Computed values

r²SCAN+rVV10 predicts that Mg2Al2S5 in P-3m1 (remark: without LO-TO splitting) has a highest zone-center phonon of 595 cm⁻¹.

GAM predicts that chalcopyrite CdGeAs2 in I-42d (+3% uniaxial strain along [110], other dimensions held) (remark: without LO-TO splitting) has a highest zone-center phonon of 230 cm⁻¹. In the lab, CdGeAs2 (I-42d) shows a highest zone-centre phonon of 274 cm⁻¹ (at room temperature, by Raman scattering, on a slice of an ingot).

GGA-PBEsol predicts that Na2CdSnSTe3 in Cm (remark: without LO-TO splitting) has a highest zone-center phonon of 300 cm⁻¹.

HSE predicts that FrK3F4 in Cmmm (remark: without LO-TO splitting) has a highest zone-center phonon of 270 cm⁻¹.

r²SCAN predicts that SiO2 in Cmc2_1, no. 36 (remark: without LO-TO splitting) has a highest zone-center phonon of 1239 cm⁻¹. Measurements on SiO2 (rutile (stishovite), P42/mnm) find a highest zone-centre phonon of 967 cm⁻¹ (Raman scattering).

MACE-MPA-0 (machine-learned potential) predicts that KSeO2F in P21/m (-0.8% uniaxial strain along [100]) (remark: without LO-TO splitting) has a highest zone-center phonon of 844 cm⁻¹.

r²SCAN predicts that NbFe2In in Fm-3m (+2% biaxial strain in the (110) plane) (remark: without LO-TO splitting) has a highest zone-center phonon of 261 cm⁻¹.

r²SCAN gives Ag2ScGaS4 in I-4, no. 82 (remark: without LO-TO splitting) a highest zone-center phonon of 361 cm⁻¹.

r²SCAN predicts that InGaPSb in R3m (on the lattice of InGaAsSb) (remark: without LO-TO splitting) has a highest zone-center phonon of 325 cm⁻¹.

r²SCAN predicts that Nb2VMo in P4/mmm (remark: without LO-TO splitting) has a highest zone-center phonon of 263 cm⁻¹.

MACE-MPA-0 (machine-learned potential) gives HgBiOTe in Cmme, no. 67 (at 1.5 GPa) (remark: without LO-TO splitting) a highest zone-center phonon of 369 cm⁻¹.

HSE predicts that Hf2Ti2O in P-3m1, no. 164 (constrained to the Hf2Zr2O lattice) (remark: without LO-TO splitting) has a highest zone-center phonon of 362 cm⁻¹.